## CaPdAu$_4$ (F-43m)
r2SCAN results
bulk modulus K: 115 GPa

## SrCaAu$_4$ (Immm)
r2SCAN results
density of states at the Fermi level with spin-orbit coupling: 0.31 per eV per atom

## AlGaSnBi$_2$ (I-4m2)
r2SCAN-L results
DOS near E$_F$ (about ±0.4 eV): 0.503 states/eV per atom

## silver thioarsenite (C2/c)
r2SCAN results
conduction-band effective mass along b: 1.4 m₀
m$_e$* (10° from a*): 1.4 m₀
effective electron mass at 10° to the c direction: 1.6 m₀

## Mg$_2$CrRh$_5$B$_2$ (P4/mbm)
r2SCAN results
11 component of the elastic stiffness tensor in Voigt notation: 279 GPa
12 component of the elastic stiffness tensor in Voigt notation: 142 GPa
13 component of the elastic stiffness tensor in Voigt notation: 113 GPa
33 component of the elastic stiffness tensor in Voigt notation: 379 GPa
44 component of the elastic stiffness tensor in Voigt notation: 94.5 GPa
66 component of the elastic stiffness tensor in Voigt notation: 84.5 GPa

## Zr$_4$CuAu (P4/mmm)
r2SCAN results
mean ε2 over 800–2500 nm (interband only, no Drude term): 42

## cinnabar (mercury sulfide) (P3$_2$21), -1.6% (11-20) biaxial strain
r2SCAN+D4+SOC results
theoretical E$_{gap}$: 1.8 eV
observed: unstrained HgS (red HgS, P3121): band gap 2.1 eV

## Sr$_2$ZnAsP (Cmc2$_1$)
r2SCAN+rVV10 and r2SCAN results
largest squared electromechanical coupling factor for thickness-shear vibration: 38.1 %
maximum effective transverse piezoelectric coefficient e$_{31}$,f: 2.14 C/m²
highest figure of merit for piezoelectric energy harvesting: 25.4 GPa

## Mn$_3$InC (Pm-3m)
r2SCAN results
λ at the reflectance dip: 420 nm
reflectivity at the dip wavelength: 41 %

## 1L SnO contacted by 1T-TaSe$_2$
r2SCAN+rVV10 results
rigid work of separation: 0.247 J m⁻²
vertical distance between the monolayer and the surface: 3.499 Å
work function Φ of the contact: 4.820 eV

## AuGaO$_2$ (R-3m)
r2SCAN results
static dielectric constant κ: 12

## RbSbTe2 (R-3m)
PET-OMat-S (machine-learned potential) results
lowest optical-branch frequency at the BZ center (negative for an imaginary mode): 52.39 cm-1

## Y$_2$Cu$_2$Se (R-3m)
r2SCAN results
absorption cross section per unit volume of a small sphere in water from 400 to 700 nm: 27 μm²/μm³
absorption cross section per unit volume of a small sphere in water from 700 to 1350 nm: 7.5 μm²/μm³

## Dy$_3$Rh$_3$Ga$_8$ (Immm)
r2SCAN results
formation energy from the elements: -0.8 eV atom⁻¹

## Cs$_3$AcBi$_2$Se$_6$ (C2/m)
r2SCAN+rVV10 results
effective mass of holes at 11° to the a-axis: 1.3 m₀
hole effective mass along the b axis: 1.8 m₀
m$_h$* (11° from c*): 6.0 m₀

## MgRh$_3$ (Imm2)
r2SCAN results
44 component of the elastic stiffness tensor in Voigt notation: 76.7 GPa
55 component of the elastic stiffness tensor in Voigt notation: 94.9 GPa
66 component of the elastic stiffness tensor in Voigt notation: 71.6 GPa

## TiSi$_2$ (001) [Cmcm]/cubic NaBr (100)
r2SCAN+rVV10 results
remark: this method failed a lab check: work of separation
work of separation W$_{sep}$: 0.302 J m⁻²

## MnAu$_3$Ga (P2$_1$/m)
PBEsol+DMFT results
largest long-lived d-shell local moment in the paramagnetic state: 3.851 μB
largest instantaneous d-shell magnetic moment: 3.940 μB

## MnAl2Te4 (I-42m)
r2SCAN+rVV10 results
Curie-Weiss temperature θ$_{CW}$: -55 K

## Cu$_2$SnBr$_6$ (R-3), two-dimensional crystal, 2L
HSE06+D3 results
cleavage energy E$_{cl}$: 0.2 J m⁻²

## TaAgInSn (Pmmm)
PBEsol results
lowest optical-branch frequency at the BZ center (negative for an imaginary mode): 83.22 cm-1

## amorphous Sb28Ge13Ga6Te53
r2SCAN+rVV10 results
remark: a learned potential made the glass
ρ: 5.757 g/cm^3
Young's modulus: 26.180 GPa
mean number of nearest neighbours: 2.873
average bond length d$_{avg}$: 2.822 Å
energy of formation ΔE$_f$: -0.019 eV atom⁻¹

## A15 Mo$_3$Ga
AM05 results
average volume per atom: 15 A^3/atom
observed: volume 15.05 Å³/atom (35 K, diffraction)

## KNaCuBr$_3$ (P2$_1$/m)
r2SCAN+rVV10 results
mean Bader charge on potassium atoms: 0.84 e
mean Bader charge on sodium atoms: 0.87 e
mean Bader charge on copper atoms: 0.47 e
mean Bader charge on bromine atoms: -0.73 e